| crystal | space group | system | functional | remark | result | lab value |
|---|---|---|---|---|---|---|
| Ru-ended RuSi(111) (caesium chloride type)–In(101) interface | - | - | r2SCAN+rVV10 | - | interfacial work of separation 2.66 J/m²; Wad (capped at 2γ_metal) 1.03 J/m²; contact angle θ 0 °; equilibrium interfacial distance d0 1.78 Å | - |
| tetragonal MgV4Ir5 | No. 123 | - | r2SCAN | - | distance between the nearest vanadium and iridium atoms 2.56 Å; distance between the nearest magnesium and iridium atoms 2.78 Å | - |
| cubic spinel ZnGa2O4 | - | - | rSCAN | - | theoretical bandgap energy 3.17 eV | - |
| orthorhombic ZrTiSi | No. 62 | using the ZrNiSi cell parameters | r2SCAN | - | density of states N(E) averaged over approximately EF ± 0.4 eV 0.734 states/eV per atom | - |
| monoclinic CaCo4O8 | No. 12 | - | r2SCAN+U | - | theoretical dE_g^dir/d ln V 0.97 eV; logarithmic volume derivative of the magnetic moment 1.48; modulus of hydrostatic compression 93.9 GPa | - |
| monoclinic C4H6Cl2CuN2O2 | No. 7 | - | r2SCAN+rVV10 | - | C11 39.8 GPa; C12 11.6 GPa; C13 17.6 GPa; C22 22.6 GPa; C23 17.4 GPa; C33 42.6 GPa | - |
| orthorhombic PtGe2 | No. 58 | - | r2SCAN | without LO-TO splitting | highest optical phonon frequency at Γ 253 cm-1 | - |
| rhombohedral Mg3Ni3PdO8 | No. 166 | - | HSE06 | - | theoretical bandgap energy 3.27 eV | - |
| hexagonal RhPtZn4Ge2 | No. 187 | - | r2SCAN | - | G 43.8 GPa; Young's modulus E 118 GPa; Poisson's ratio (μ) 0.35; calculated density 9.44 g/cm³; modulus of hydrostatic compression 132 GPa; Ranganathan–Ostoja-Starzewski anisotropy index 1.3 | - |
| monoclinic C6F6 | No. 14 | - | PET-MAD-S 1.6+D3(BJ) (machine-learned potential) | - | incompressibility 9 GPa | - |
| tetragonal SrZrRh2 | No. 123 | - | r2SCAN | - | lightness in the CIE L*a*b* color space 73; color coordinate a* 2; color parameter b* 4; C*ab 4 | - |
| cubic Ti3Zn3N | No. 227 | - | r2SCAN | - | C11 290 GPa; C12 81.5 GPa; C44 97.4 GPa | - |
| tetragonal NaAgC2 | No. 123 | (110) face, 10.5-Å-thick slab | PBEsol+D3 | - | surface electron affinity (EA) 3.71 eV | - |
| monoclinic C4HBr2NO2 | No. 14 | - | r2SCAN+rVV10 | - | energy above the ground-state hull 224 meV atom⁻¹; E_coh 4.95 eV per atom; calculated density 2.82 g/cm³ | - |
| tetragonal BaAuInGe2 | No. 119 | using the BaAuAgGe2 cell parameters | r2SCAN | - | density of states N(E) averaged over approximately EF ± 0.2 eV 0.225 states/eV per atom; ħω_p (directional average) 3.990 eV; in-plane Drude plasma frequency 4.183 eV; c-axis Drude plasma frequency 3.571 eV; directionally averaged resistivity–mean free path product 26.70 10⁻¹⁶ Ω m²; resistivity–mean free path product in the basal plane 24.52 10⁻¹⁶ Ω m² | - |
| monoclinic La5Zn2In5 | No. 12 | - | r2SCAN | - | lightness in the CIE L*a*b* color space 81; color coordinate a* 0.00; color parameter b* 2; C*ab 2 | - |
| CaCoNpO6 | P-31c | - | r2SCAN shifted to the HSE06 gap + spin-orbit coupling | - | theoretical absorption edge offset above Eg 0.13 eV; lowest photon energy with direct absorption coefficient α_dir ≥ 10 μm⁻¹ 2.95 eV; direct absorption coefficient at 589 nm 0.00 per μm; maximum theoretical PV efficiency for a 0.5-micrometer-thick absorber (direct absorption only) 11.8 % | - |
| monoclinic Ca2Ti2SnSiO10 | No. 5 | (010)-plane biaxial strain: +0.75% | PET-OMAD-S (machine-learned potential) | - | softest optical mode frequency at q = 0 (negative if unstable) -150.4 cm-1 | - |
| cubic MgIrPtIn | No. 216 | - | r2SCAN | - | lightness in the CIE L*a*b* color space 78; color coordinate a* 2; color parameter b* 8; C*ab 8 | - |
| rhombohedral Ga7P2AsSb4 | No. 160 | - | PET-OMAD-S (machine-learned potential) | - | arithmetic mean of the Voigt and Reuss shear moduli 30.33 GPa; Young's modulus E in the Hill approximation 77.20 GPa; stiffness matrix element C11 101.2 GPa; stiffness matrix element C12 35.67 GPa; stiffness matrix element C13 30.60 GPa; stiffness matrix element C33 113.3 GPa | - |
| Ta2NbC3 | Cmmm | - | PET-OMat-S (machine-learned potential) | - | incompressibility 307 GPa | - |
| monoclinic TlBSe3 | No. 9 | - | r2SCAN+rVV10 | - | average volume per atom 24.0 Å^3/atom | volume = 24.00 Å³/atom (diffraction) |
| rhombohedral In3Al4As4Sb3 | No. 160 | - | HSE06 | - | theoretical bandgap energy 0.37 eV | - |
| Pm-3m TmAu(110) on Pnma LaLuO3(001) | - | - | r2SCAN+rVV10 | this method failed a lab check: work of separation | interfacial work of separation 2.12 J/m² | - |